First-principles data

HSE06 run on EuMn2As2 (#164) finished: calculated minimum vertical gap between the valence and conduction bands = 1.34 eV
HSE06 run on CsKCoBr4 (#11) finished: calculated minimum vertical gap between the valence and conduction bands = 4.20 eV
HSE06 run on Tl2AuCl4 (P4/mmm) finished: calculated minimum vertical gap between the valence and conduction bands = 1.79 eV, calculated Eg (with SOC) = 1.73 eV
HSE06 run on Tl3ErBi2Se6 (#12) (remark: 4f levels left out) finished: calculated minimum vertical gap between the valence and conduction bands = 1.61 eV
HSE06 run on C2H14N2O6P2 (#14) finished: calculated minimum vertical gap between the valence and conduction bands = 7.90 eV, calculated Eg (with SOC) = 7.90 eV
HSE06 run on Ba2BeNpS5 (Cmc21) finished: calculated minimum vertical gap between the valence and conduction bands = 2.62 eV
HSE06 run on KLiAgPS4 (#82) finished: calculated minimum vertical gap between the valence and conduction bands = 2.98 eV, calculated Eg (with SOC) = 2.97 eV
HSE06 run on Cs3K2TlF6 (C2/m) finished: calculated minimum vertical gap between the valence and conduction bands = 5.60 eV, calculated Eg (with SOC) = 5.10 eV, calculated min. direct gap (incl. SOC) = 5.25 eV
r2SCAN run on Ta2RhIrGe2 (#6) finished: calculated minimum vertical gap between the valence and conduction bands = 1.19 eV, calculated Eg (with SOC) = 1.16 eV
HSE06 run on Ba2LaGaSe5 (#36) finished: calculated minimum vertical gap between the valence and conduction bands = 1.76 eV, calculated Eg (with SOC) = 1.67 eV
GW (G₀W₀@r2SCAN) run on ordered Ga0.75Al0.25N (#6) finished: calculated minimum vertical gap between the valence and conduction bands = 4.11 eV, renormalisation factor Z at the valence-band maximum = 0.79, quasiparticle weight at the conduction band minimum = 0.82, calculated Eg (with SOC) = 4.11 eV, calculated min. direct gap (incl. SOC) = 4.11 eV; vs observed: Ga0.75Al0.25N (alloy, amorphous): optical gap = 4.1 eV (film, from transmission cutoff near 300 nm, UV-visible transmission); Ga0.75Al0.25N (alloy, P63mc): band gap = 3.95 eV (film, 106 nm, 300 K, spectroscopic ellipsometry)
HSE06 run on CeTcH4 (#40) finished: calculated minimum vertical gap between the valence and conduction bands = 2.11 eV